compound	unit-cell volume (lab-measured) [Å³]
C8H10I2N2O2Pd (P-1, Z = 1, 293 K, diffraction)	340.9
LiTiSe2 (1T, P-3m1, 4 atoms per cell, nominal Li content, powder X-ray diffraction)	74.01
Th2N2Te (U2N2Sb type, I4/mmm, Z = 2, X-ray diffraction)	218.1
ZnPo (F-43m, 8 atoms per cell, diffraction)	251.1
Dy2Te5O13 (P-1, 40 atoms per cell, diffraction)	615.8
GdAu2 (MoSi2 type, I4/mmm, Z = 2, X-ray diffraction)	125.5
CrH10S2N4O8 (P-1, 25 atoms per cell, 100 K, diffraction)	217.7
K2PtBr6 (Fm-3m, 36 atoms per cell, experimental value quoted from Wruk et al.)	1091